NaCl-type BaO; DFT (PBE); mean atomic volume: 21.6 Å^3/atom
AgKO2 (Cmcm, #63); r2SCAN+rVV10; mean atomic volume: 17.9 Å^3/atom
Li5Ga2Al3O10 (P-1); r2SCAN meta-GGA; mean atomic volume: 8.3 Å^3/atom
FeO2Rb (P63/mmc, #194); r2SCAN meta-GGA; mean atomic volume: 19.3 Å^3/atom; vs measured: FeO2Rb (Pbca): volume = 16.86 Å³/atom (298 K, diffraction)
Au2GaMg (P63/mmc, #194); DFT (PBE); mean atomic volume: 18.7 Å^3/atom; vs measured: volume = 17.91 Å³/atom (297 K, diffraction)
Rh (Fm-3m), at 10 GPa; DFT (PBEsol); mean atomic volume: 13.1 Å^3/atom; vs measured: Rh (Fm-3m) at ambient pressure: volume = 13.75 Å³/atom (diffraction)
antifluorite K2S; DFT-LDA; mean atomic volume: 30.7 Å^3/atom; vs measured: volume = 33.65 Å³/atom (diffraction)
InNi2Sc (Fm-3m, #225); SCAN; mean atomic volume: 14.8 Å^3/atom
AsLa2LiO6 (C2/m, #12); r2SCAN meta-GGA; mean atomic volume: 11.4 Å^3/atom
Ruddlesden–Popper O7Sr3Ti2, -0.8% axial strain in the [110] direction; PET-OMat-S (machine-learned potential); mean atomic volume: 13.2 Å^3/atom; vs measured: unstrained O7Sr3Ti2 (I4/mmm): volume = 12.92 Å³/atom (diffraction)
HgSe (C2/c, #15); r2SCAN+D4; mean atomic volume: 27.6 Å^3/atom; vs measured: HgSe (F-43m): volume = 28.07 Å³/atom (diffraction)
Nb3W (Fm-3m); DFT (PBEsol); mean atomic volume: 16.9 Å^3/atom
F4FeO2V (Pc, #7); DFT (PBE); mean atomic volume: 13.8 Å^3/atom
ScAlSe3 (R3m); rev-vdW-DF2; mean atomic volume: 24.3 Å^3/atom
RbW3 (Fm-3m, #225); PW91; mean atomic volume: 18.7 Å^3/atom
Tm2Zn17 (R-3m, #166); r2SCAN meta-GGA; mean atomic volume: 15.2 Å^3/atom; vs measured: volume = 15.91 Å³/atom (diffraction)
Be2Co3P (P212121, #19); r2SCAN meta-GGA; mean atomic volume: 9.4 Å^3/atom
K2Te (Fm-3m, #225), -1% (001) biaxial strain; PBE+D3; mean atomic volume: 44.6 Å^3/atom; vs measured: unstrained K2Te (Fm-3m): volume = 46.50 Å³/atom (diffraction)
CoRh (Pmma, #51); DFT (PBEsol); mean atomic volume: 12.1 Å^3/atom
SnGe4SeTe4 (R3m), +1.2% biaxial strain in the (0001) plane; rVV10; mean atomic volume: 29.6 Å^3/atom
CoPd2Se2 (Ibam, #72); r2SCAN meta-GGA; mean atomic volume: 16.0 Å^3/atom
AlB2-type NbB2 (P6/mmm), -0.5% uniaxial strain along [0001]; r2SCAN meta-GGA; mean atomic volume: 9.2 Å^3/atom
PbSc2 (P4/nmm, #129); BEEF-vdW; mean atomic volume: 25.0 Å^3/atom
RbAcTiO4 (P4/nmm); r2SCAN meta-GGA; mean atomic volume: 15.4 Å^3/atom